AlB2N2P [P3m1] by BLYP (remark: without LO-TO splitting) -> highest zone-center phonon frequency 1008 cm-1
C3HfTiW [P3m1] by GGA-PBEsol (remark: without LO-TO splitting) -> highest zone-center phonon frequency 669 cm-1
IIn [Cmcm], at 1 GPa by GGA-PBEsol (remark: without LO-TO splitting) -> highest zone-center phonon frequency 97 cm-1
CSi [P-6m2], -1.5% biaxial strain in the (0001) plane, other dimensions held by GFN1-xTB (tight binding) (remark: without LO-TO splitting) -> highest zone-center phonon frequency 973 cm-1; vs lab value: unstrained CSi (3C (zinc blende), F-43m): highest zone-centre phonon = 797.5 cm⁻¹ (292 K, FTIR reflectance)